Simulation summary

| crystal | symmetry | case | theory | remark | result | measured |
|---|---|---|---|---|---|---|
| Rb3SbTe4 | P1 | - | r²SCAN+rVV10 | - | density 4.54 g/cm³; cohesive energy 2.70 eV/atom | - |
| Ta3Mo | P4/mmm | - | r2SCAN | - | volume 17.3 Å³ per atom | - |
| Mn2VO5 | Cc | - | r²SCAN+U | - | computed band gap 0.07 eV | - |
| RbCoO2 | Cmce | - | r²SCAN+rVV10 | - | largest atomic moment 2.58 μB; magnetisation 0.00 T; lead of parallel spins over the best other order -192 meV per magnetic atom | - |
| B2O3 | R3 | - | r2SCAN | - | density 1.83 g/cm³; energy above competing phases 46 meV/atom; cohesive energy 6.68 eV/atom | B2O3 (amorphous): density = 1.8 g/cm³ (ambient conditions); B2O3 (phase not stated): cohesive energy = 748.81 kcal/mol (single crystal, 0 K) |
| Li3BiS3 | R3c | - | r2SCAN | - | net moment 0.00 μB per atom | - |
| ScPt2 | Fd-3m | - | PBEsol | - | lowest optical phonon at the zone centre (negative if imaginary) -58.46 cm⁻¹ | - |
| wurtzite ZnS | P63mc | -1% uniaxial strain along [0001] | Stillinger-Weber (force field) | without LO-TO splitting | top optical phonon 475 cm⁻¹ | unstrained ZnS (F-43m): highest zone-centre phonon = 276.9 cm⁻¹ (inelastic neutron scattering at room temperature) |
| orthorhombic WTe2 | - | two-dimensional (2D) nanosheet, 1 layer | r²SCAN+rVV10 | - | cleavage energy 0.34 J/m² | - |
| rock salt BaTe | Fm-3m | -2% biaxial strain in the (110) plane | PBEsol | doubtful | mean electron mass 0.34 electron masses | - |
| 3R-MoSeS | R3m | - | r²SCAN+D4 | - | computed band gap 0.98 eV | MoSeS (P3m1): optical gap = 1.68 eV (film, 1 layer, photoluminescence) |
| LiHgCO3 | P-1 | - | HSE06 | - | energy of formation -1.41 eV per atom | - |
| CsH4BO4 | I-4 | - | PBE | - | volume 13.1 Å³ per atom | - |
| rock salt CaSe | Fm-3m | - | PBEsol | - | static permittivity 12.0 | static permittivity = 7.8 |
| hexagonal WC | - | at 5 GPa | PBEsol | - | lowest optical phonon at the zone centre (negative if imaginary) 607.2 cm⁻¹; resistivity from phonons at 300 K (in the basal plane) 10.41 μΩ cm; resistivity from phonons at 300 K (along c) 10.57 μΩ cm; electron-phonon coupling constant λ 0.153; electrons' mean free path at 300 K 26.20 nm | WC (WC type, P-6m2) at ambient pressure: resistivity = 19.2 μΩ cm; WC (hexagonal, P-6m2) at ambient pressure: resistivity = 20 μΩ cm (293 K) |
| monoclinic TiO | - | - | r2SCAN | the magnetic order is undecided | largest atomic moment 0.23 μB; magnetisation 0.00 T; size of the spin polarisation at Fermi level 0.0 %; lead of parallel spins over the best other order -3 meV per magnetic atom | - |
| germanium-doped GaSb with a dopant concentration of 10^19.65 cm⁻³, grown at 520 °C and anion share 0 | - | - | r²SCAN | - | log10 of the holes per cm³ 19.76; acceptor level 0.0103 eV; log10 of the compensating charge per cm³ 12.81; supersaturation -0.497 eV | - |
| PaAl4 | Imma | - | r2SCAN | - | energy of formation -0.23 eV per atom | - |
| B2 IrAl | Pm-3m | - | PBEsol | without LO-TO splitting | top optical phonon 292 cm⁻¹ | - |
| GaAl2NP2 | P3m1 | -1.5% biaxial strain in the (0001) plane | PET-MAD-S 1.6 (machine-learned potential) | - | volume 16.5 Å³ per atom | - |
| Mg2B3C | Pmm2 | - | r2SCAN | - | width of the clear window above the lowest plasmon 1.87 eV; width of the hyperbolic range of photon energy 0.00 eV; chroma C* 16; lightness L* 70; redness a* 8; yellowness b* 14 | - |
| cubic CaAuBi | - | - | r2SCAN | - | share of sunlight that a flat surface absorbs 53 %; plasmonic quality −ε1/ε2 at 633 nm 0.00; reflectance at 633 nm 48 %; transmittance of daylight through a film 10 nm thick 24 % | - |
| In2GaPAs2 | I-4m2 | - | LDA | doubtful: the gap is so narrow that the bands may be crossed or inverted | computed smallest direct gap 0.057 eV | - |
| ordered Ge0.5Si0.5O2 | Ima2 | at 3 GPa | HSE06 | - | computed smallest direct gap 6.215 eV | - |
| Fe(OH)3 | R3c | - | r2SCAN | - | largest altermagnetic splitting 0.12 eV; lead of the best altermagnetic order over the best other 67.4 meV per magnetic atom | - |
| LiH5TeO6 | P1 | no spin | r²SCAN+rVV10 | - | density 3.46 g/cm³; cohesive energy 3.75 eV/atom | - |
| Cu2Al3 | P-3m1 | +1% biaxial strain in the (0001) plane | PBEsol | - | resistivity times mean free path, ρλ (along c) 14.00 10⁻¹⁶ Ω m²; energy relative to the unstrained cell 2.423 meV/atom; mean in-plane stress, positive in tension 2.525 GPa | - |
| Mn2VBr6 | Pnnm | - | r²SCAN+U+rVV10 | - | density 4.56 g/cm³; energy above competing phases 50 meV/atom | - |
| ordered ZnS0.5Te0.5 | P-4m2 | +3% biaxial strain in the (001) plane | MACE-MPA-0 (machine-learned potential) | - | volume 25.5 Å³ per atom | - |
| SrSn3S4 | R3m | - | r²SCAN+rVV10 | - | density 4.48 g/cm³; cohesive energy 4.06 eV/atom | - |
| NbCu2Ir | P4/mmm | - | r2SCAN | - | elastic Debye temperature 276.8 K | - |
| LaAgAl3 | I4mm | - | r2SCAN | - | volume 21.1 Å³ per atom | - |